crystal, space group, case, method, remark, highest zone-center phonon frequency [cm-1], expt.
trigonal Rb₂LuScS₄, P3̄m1, -, r2SCAN+rVV10, without LO-TO splitting, 349, -
monoclinic Ti₂Si₂O₇, C2/m, -, r2SCAN meta-GGA, without LO-TO splitting, 1184, -
scheelite SrWO₄, -, -, "PET-OMAD, harmonic, on a structure that the potential relaxed and DFT didn't", without LO-TO splitting, 906, highest zone-centre phonon 921 cm⁻¹ (room-temperature Raman scattering)
tsumoite (BiTe), -, -, r2SCAN+rVV10, without LO-TO splitting, 142, "BiTe (P-3m1): highest zone-centre phonon 128 cm⁻¹ (film, Raman at room temperature)"
trigonal CaAlSnH, P3m1, -, HSE06 hybrid DFT, without LO-TO splitting, 1367, -
cubic Sn₇C, P4̄3m, strained +1.5% in shear between [001] and [110], PET-MAD-S 1.6 (machine-learned potential), without LO-TO splitting, 448, -
orthorhombic Cs₂ThF₆, Immm, -, r2SCAN meta-GGA, without LO-TO splitting, 464, -
tetragonal LuCoIrGe₂, I4̄m2, "+1.5% (001) biaxial strain, out-of-plane dimension fixed", r2SCAN meta-GGA, without LO-TO splitting, 290, -
MnCl2·H2O, Pnma, -, r2SCAN+U+rVV10, has imaginary modes; without LO-TO splitting, 3663, -
CoIrGe2, Pmn21, "+2% uniaxial strain along [010], other dimensions held", PET-MAD-S 1.6 (machine-learned potential), without LO-TO splitting, 280, -
K2IBr, R-3m, -, r2SCAN+rVV10, without LO-TO splitting, 142, -
trigonal Tl₂ZrF₆, P3̄m1, at a pressure of 7.5 GPa, SOGGA, without LO-TO splitting, 594, -